crystal  symmetry  case  method  volume [Å³ per atom]  experiment
Na2PuBr2Cl4  C2/m  -  r2SCAN+U  30  -
CuO6Y3  No. 2  -  r2SCAN+U  13  -
BaYZn4  P6/mmm  -  r2SCAN meta-GGA  24  -
aluminum oxyhydroxide (AlO(OH))  No. 160  -  r2SCAN+rVV10  8  AlO(OH) (Pnma): volume 7.38 Å³/atom (diffraction)
CsLaSTe  No. 160  -  WC  36  -
Cd6MgZnS6Se2  Fmm2  +3.6% biaxial strain in the (010) plane  r2SCAN meta-GGA  26  -
Re5Ta2  No. 12  -  PET-OMAD-S (machine-learned potential)  15  -
O3TaZn  No. 2  -  r2SCAN meta-GGA  14  -
Al2InP3  No. 9  -  HSE06 hybrid DFT  22  -
N6P3Ti  No. 14  -  r2SCAN+rVV10  10  -
As2CeLiZn  No. 156  -  r2SCAN meta-GGA  22  -
Nb3S2  I4/mmm  -  rVV10  18  -
GeMg2SiSr2  No. 99  -1.5% uniaxial strain along [110]  optB88-vdW  26  -
AgAu4La2Zn3  No. 115  -  r2SCAN meta-GGA  21  -
AgIn3P2Te2  No. 115  -  DFT-LDA  28  -
AuBa3Ga  No. 69  -  r2SCAN meta-GGA  36  -
B2Co13Pd4  No. 65  -  r2SCAN meta-GGA  11  -
Mo3N4Ti  No. 187  -  r2SCAN meta-GGA  10  -
La2Si3V2  No. 12  -  r2SCAN meta-GGA  23  -
BaO6RuSr2  No. 14  -  r2SCAN meta-GGA  15  -
Al2N2NbTi3  No. 156  -  r2SCAN meta-GGA  13  -
Ca2MgIn3  Fmmm  -  r2SCAN meta-GGA  27  -
KAsO3  P212121  -  r2SCAN meta-GGA  18  KAsO3 (P21/c): volume 17.39 Å³/atom (300 K, diffraction)
MgZrTiO5  Cmc21  -  r2SCAN+D3(BJ)-ATM  12  -